| Compound | Symmetry | Case | measured | Theory | Remark | Theoretical minimum vertical band gap [eV] |
|---|---|---|---|---|---|---|
| ZnN6 | C2 | - | - | r2SCAN+D3(BJ)-ATM | - | 4.000 |
| Li2InGaSe4 | I-4 | +3% strain along [001], no Poisson relaxation | - | DD-r2SCANH | - | 3.350 |
| LiCd2GaTe4 | I-42m | P = 6 GPa | - | DD-RSH-CAM | - | 2.799 |
| NaTi2BiO6 | R3 | - | Bi0.5Na0.5TiO3 (rhombohedral perovskite, R3c): band gap 3.3 eV | HISS | - | 4.676 |
| selenium dioxide | Pmc2_1 | - | - | r2SCAN+D3(BJ) | - | 4.339 |
| AlBAs2 | P-4m2 | -1% biaxial strain parallel to (100) | - | WC | - | 0.268 |
| Ca3Mg2Cu2P4 | P-3m1 | - | - | PBEsol+SOC | - | 1.228 |
| InGa3P2As2 | P3m1 | - | - | AM05 | - | 0.527 |
| Ba2Ta2O7 | Imma | +1.2% shear strain between [001] and [010] | - | evGW0@r2SCAN | - | 5.127 |
| Al2Se3 | Pna21 | at 3 GPa | Al2Se3 (defect wurtzite, P63mc) at ambient pressure: band gap 3.1 eV (300 K) | HSE06 | - | 1.841 |
| SrSnF6 | P312 | - | - | PBEsol | - | 5.622 |
| Ba3Mg4Zn2Sb6 | P31m | uniaxially strained by -2.4% along [11-20] | - | GLLB-SC | - | 1.165 |
| ordered GaP0.75Sb0.25 (100) | I-42m | 8.4 Å thick layer | - | HSE06 | doubtful: the cells may differ in a second way, such as a distortion that only some of them made, so their differences needn't come from the stated change | 0.618 |
| MgHg4SeTe4 (100) | Imm2 | 6.8 Å thick layer | - | AM05 | - | 1.136 |
| C2H12B2N2 | P2_1/c | - | - | ωB97X | - | 12.67 |
| ordered PbSe0.25Te0.75 | Cmmm | - | - | HSE06 | - | 0.738 |